DFT results

## barium lanthanum ruthenium oxide Ba2LaRuO6 (P-1, No. 2), at p = 16 GPa
HSE06 results
remark: not the ground state
largest atomic spin magnetic moment: 1.815 μ_B
expt.: Ba2LaRuO6 (P-1) at ambient pressure: ordered moment = 1.96 μB (powder, for Ru, neutron diffraction)

## In4AlP4Sb (Imm2)
r2SCAN results
lowest optical phonon frequency at Γ (imaginary shown as negative): 39.36 cm^-1
κl,avg (300 K): 13.52 W/mK
directionally averaged lattice thermal conductivity at 300 K without isotope scattering: 13.57 W/mK

## K2Li2IrO4 (C2/m)
r²SCAN shifted to the HSE06 gap results
RI (λ = 589 nm, close to the ac-plane normal): 0.58
n(589 nm) at 14° from c: 1.89
n(589 nm) at 32° from the a axis: 2.01

## α-La2S3
HSE06 with spin–orbit coupling results
thermopower of the undoped material at 900 K assuming DOS-proportional scattering: -931 uV/K

## intermetallic ReIr5 (Cmmm, No. 65)
HSE06 results
lowest optical phonon frequency at Γ (imaginary shown as negative): 94.13 cm^-1

## intermetallic Co2Pt4AuCu (P4mm, No. 99)
LDA (VWN) results
magnetic moment: 0.60 Bohr magnetons per atom

## ScNi2Ga on α-Ga2O3(0001)
r2SCAN results
γ_int: -1.68 J/m²

## ordered Ba0.25Sr0.75O (Pm-3m, No. 221)
DD-r²SCANH with spin-orbit coupling results
difference between the lowest direct and fundamental band gaps (E_dir − Eg) in DD-r2SCANH: 0.00 eV

## BaLa2ZnS5 (I4/mcm), Ba vacancy, in the growth that favours it most
r²SCAN with HSE06 band edges results
remark: further charges may be stable
formation energy in the 0 charge state with the Fermi level at the valence band maximum: 2.60 eV
formation energy in the -2 charge state with the Fermi level at the valence band maximum: 3.73 eV

## MnAsS (Pmn21, No. 31)
r2SCAN results
occupation n_3p per S atom: 4.7
S 3p-band center vs. EF (occupied states): -4.62 eV

## Sr3SiO (Imma)
r²SCAN with spin–orbit coupling results
remark: The undoped crystal's own electrons and holes change the coefficient by 10 μV/K or more up to 10¹⁸ per cm³ at 600 K and up to 10¹⁹ at 900 K, and the second set's often at heavier doping and lower temperature too. Those values hang on the gap, and on giving electrons and holes the same relaxation time. r2SCAN usually makes a gap too narrow. HSE06 gives these bands a gap of 0.58 eV
thermopower of the undoped material at 300 K assuming DOS-proportional scattering: 122 uV/K
thermopower of the undoped material at 600 K assuming DOS-proportional scattering: -4 uV/K
thermopower of the undoped material at 900 K assuming DOS-proportional scattering: -30 uV/K

## Sc4Sb3Se (Cmmm, No. 65)
r2SCAN results
TCR at 300 K: 0.37 % per K
volume resistivity at 77 K: 3.0 μΩ cm
300 K resistivity of a 8 nm line along the most conductive of the three axes: 38 μΩ cm
current-weighted MFP at 300 K: 12 nm
Drude relaxation time at 300 K: 18 fs
κel at 300 K from the Wiedemann–Franz relation: 33 W/mK

## calcium iron nitride Ca2Fe2N3 (C2/m, No. 12)
r²SCAN shifted to the HSE06 gap results
n(589 nm) at 32° from c: 3.00
refractive index at 589 nm in a direction 44° from the b axis: 3.78
refractive index at 589 nm in a direction 46° from the b axis: 3.90

## indium tantalum oxide InTaO4 (I41md, No. 109)
r2SCAN results
electric field gradient Vzz at In: 9.46 ×10²¹ V/m²
quadrupole asymmetry parameter for indium: 0.95
modulus of the indium nuclear quadrupole coupling e²Qq/h: 177 MHz
highest zero-field quadrupole resonance frequency of the In nuclei: 27.2 MHz
electric field gradient Vzz at Ta: -15.1 ×10²¹ V/m²
quadrupole asymmetry parameter for tantalum: 0.92

## intermetallic LaScZn (P4/nmm, No. 129)
r2SCAN results
interband imaginary permittivity ε″ at 0.5 eV: 42
interband imaginary permittivity ε″ at 0.75 eV: 39
interband imaginary permittivity ε″ at 1 eV: 37
interband imaginary permittivity ε″ at 1.25 eV: 31
interband imaginary permittivity ε″ at 1.5 eV: 26
interband imaginary permittivity ε″ at 2 eV: 21

## BaSrNF (R3m, No. 160)
r2SCAN results
remark: without LO-TO splitting
top zone-centre optical mode: 439 cm^-1